Calculated properties

Within HSE06+D3, NiScAlS4 (space group P2/c) is found to have a calculated electronic band gap of 2.01 eV.
VAs (space group I41md) was studied in r²SCAN, where its calculated electronic band gap equals 0.00 eV. In experiments on VAs (Pnma), the band gap is 0 eV (metallic, no gap).
tetragonal ordered BaSe0.5Te0.5 (space group P4/mmm) was studied in r2SCAN50, where its calculated electronic band gap equals 4.71 eV.
Ca3Bi2 (space group P-3m1) was studied in r²SCAN (remark: doubtful: it relaxed to a cell whose proportions differ from the given one's by over 8%), where its calculated electronic band gap equals 1.16 eV.
Within r²SCAN, trigonal CsEuS2O8 (space group P-3) is found to have a calculated electronic band gap of 0.56 eV.
orthorhombic ordered Na2ZnSn0.5Ge0.5 (space group Amm2) was studied in HSE, where its calculated electronic band gap equals 0.00 eV.
Er5P4S (space group I4/m) was studied in r²SCAN (remark: 4f levels left out), where its calculated electronic band gap equals 0.00 eV.
hexagonal PbCuGd (space group P63/mmc) was studied in HSE, where its calculated electronic band gap equals 0.00 eV.
Within LDA, trigonal AlZnNiZr (space group P-3m1) (in the ZrNiAuAl lattice) is found to have a calculated electronic band gap of 0.00 eV.
Within r²SCAN, TlPd2TiO5 (space group P21/c) is found to have a calculated electronic band gap of 0.00 eV.
Within HSE12+SOC, triclinic Al2SeSBr2 (space group P-1) (in the Al2SeSCl2 lattice) is found to have a calculated electronic band gap of 4.49 eV.
monoclinic Mn2Br3F (space group C2/m) was studied in HSE, where its calculated electronic band gap equals 4.36 eV.